Calculated properties

* gadolinium aluminate perovskite in Pnma: r2SCAN meta-GGA atomic volume 10.3 Å³ per atom; vs experimental value: volume = 10.38 Å³/atom (295 K, diffraction)
* CrIrCl6 in C2: r2SCAN+U+rVV10 saturation magnetization 0.20 T
* cubic Al1 Pt3 in Pm-3m, -1.5% uniaxial deformation along [111]: GGA-PBEsol lowest ω_opt(Γ) (< 0 if imaginary) 100.8 cm^-1
* orthorhombic Ir1 Lu1 Si1 in Pnma: r2SCAN meta-GGA Lu 5d orbital occupancy per atom 2.3, occupied Lu 5d band centre relative to E_F -3.19 eV, Lu 4f orbital occupancy per atom 14, occupied Lu 4f band centre relative to E_F -4.54 eV, Ir 5d orbital occupancy per atom 8.0, occupied Ir 5d band centre relative to E_F -3.35 eV
* rhombohedral Au3 In1 Sn3 in R-3: r2SCAN meta-GGA R(450 nm) 73 %, R(550 nm) 76 %, R(633 nm) 75 %, R(650 nm) 76 %
* monoclinic Cd2 O4 Ra1 Rb2 in C2/m: r2SCAN shifted to the HSE06 gap index of refraction at 589 nm along a principal axis tilted 17° from a 1.88, refractive index along the b axis at 589 nm 1.91, refractive index (589 nm, 56° from c) 2.07
* rhombohedral In1 Sb2 Se1 in R3m: r2SCAN+rVV10 width of the hyperbolic frequency range 0.00 eV, average interband ε₂ between 800 and 2500 nm 10
* ScZr2AlC in P4/mmm: r2SCAN meta-GGA density of states at the Fermi energy 0.43 per eV per atom
* BaSnTeO6 in P-31c: r2SCAN meta-GGA bulk elastic modulus 94 GPa
* hexagonal Al1 N1 Nb1 Ti1 in P-6m2: r2SCAN meta-GGA calculated E_g 0.00 eV
* monoclinic B4 Ca2 Ir3 Rh3 in P2/m: r2SCAN meta-GGA Rh 4d orbital occupancy per atom 8.3, occupied Rh 4d band centre relative to E_F -3.27 eV, Ir 5d orbital occupancy per atom 8.0, occupied Ir 5d band centre relative to E_F -3.65 eV, B 2p orbital occupancy per atom 2.5, occupied B 2p band centre relative to E_F -4.84 eV
* monoclinic Bi2 Br1 I1 Se2 in Pm: HSE06+D3 lattice parameter a 6.671 Å, length of lattice vector b 4.191 Å, c 7.439 Å, mass density 6.249 g/cm3, nearest-neighbor distance averaged over all atoms 2.902 Å, lattice angle β of the conventional cell 90.84 deg
* AgMg2AlSe4 in I-42m, Mg vacancy: HSE06 hybrid DFT (remark: further charges may be stable) (0/2+) transition level above the valence band 0.47 eV, (0/2+) transition level below the conduction band 2.44 eV, (1−/0) acceptor level above the valence band 0.61 eV, (1−/0) acceptor level below the conduction band 2.29 eV, (2−/1−) double acceptor level above the valence band 1.16 eV, (2−/1−) double acceptor level below the conduction band 1.75 eV
* monoclinic Br5 Ce1 Sc1 in P2_1/m: r2SCAN+rVV10 atomization energy per atom 4.25 eV/atom, mass density 4.87 g/cm3
* triclinic Cu1 F6 Se1 in P-1: r2SCAN shifted to the HSE06 gap index of refraction at 589 nm for polarization perpendicular to the ac-plane 1.72, index of refraction at 589 nm along a principal axis tilted 7° from a 1.91, refractive index (589 nm, 8° from c) 1.93
* orthorhombic La6 Pd5 Pt1 in Immm: r2SCAN meta-GGA mean Bader charge on lanthanum atoms 1.41 e, mean Bader charge on palladium atoms -1.35 e, mean Bader charge on platinum atoms -1.73 e